Simulation summary

SnO₂ in Pbca, +1.5% biaxial strain in the (001) plane | DFT-PBEsol | mean atomic volume 11.2 A^3/atom; vs experiment: unstrained SnO2 (P42/mnm): volume 11.92 Å³/atom (diffraction)